compound; symmetry; system; theory; calculated energy gap [eV]; experiment
MgO7P2Sn; P-1; -; HSE06; 4.81; -
CaMoF5; C2/c; -; r2SCAN+U; 3.75; -
K2NaPuO5; Immm; -; HSE06; 3.19; -
Y4O4NF; P-3m1; -; r2SCAN+rVV10; 2.78; -
MoNbSe4; Cm; -; HSE06+D3(BJ); 0.00; -
FeMg5O6; C2/m; -; HSE06; 3.68; -
MoV6; R-3; +3% biaxial strain in the (0001) plane; r²SCAN; 0.00; -
Au2CaSn2Sr; P-3m1; -; OFR2; 0.00; -
BF6InSr; P1; -; HSE06; 4.43; -
NpSn2Te6Tl3; C2/m; -; HSE06; 0.00; -
CoCsGdO3; Cmcm; -; r2SCAN+U; 1.60; -
LiSb9Sr9Zn4; Pmc21; no spin; r2SCAN+rVV10; 0.17; -
CuPtRhTi; Pmmm; at 6 GPa; HISS; 0.00; -
Br6Cl2CoGa2; C2/m; -; HSE06; 3.75; -
B6Hf2Mo; P6/mmm; -; r²SCAN; 0.00; -
GeO4Zr; I41/amd; -1% biaxial strain in the (001) plane; DD-r2SCANH; 7.42; -
vacancy-ordered double perovskite Br6Cs2Sn; Fm-3m; -; evGW0@r2SCAN; 3.98; -
Cd2Hg2S5Zn(100) surface; I-4m2; 6.1 Å film; HSEsol; 2.17; -
BaCrSbO6; P312; -; r2SCAN+U; 1.02; -
GeO4Zn2; I-42d; on the lattice of Zn2SiO4; r²SCAN; 2.81; unstrained GeO4Zn2 (willemite, R-3): band gap = 4.6 eV
LuO4Pa; P4/mmm; -; HSE06; 3.95; -
InKSb4; Pnma; -; HSE06; 0.72; -
BaCaPb2Cl8; Pmmm; -; HSE06; 4.27; -
perovskite BaO3Sn; -; on the r2SCAN structure; G0W0@r2SCAN, plus r2SCAN's shift by spin-orbit coupling; 2.97; band gap = 3.15 eV (powder, diffuse reflectance)
ClO12P3Pb5; P63/m; -; r2SCANh; 4.54; -
La2YMg; Pmmm; -; PBEsol; 0.00; -
NiP2Sr3; Pnma; -; HSE06; 0.56; -
O6PtSr4; R-3c; -; HSE06; 3.97; -
Ba2O3Pt; Immm; -; G0W0 with spin-orbit coupling; 1.92; -
BiAsSe3; R3m; -; HSE06; 0.82; -
AgAu15Sn4; P4/mmm; on the lattice of Pd15AgSn4; HSE06; 0.00; -
CGe4; C2/m; -; BEEF-vdW; 0.00; -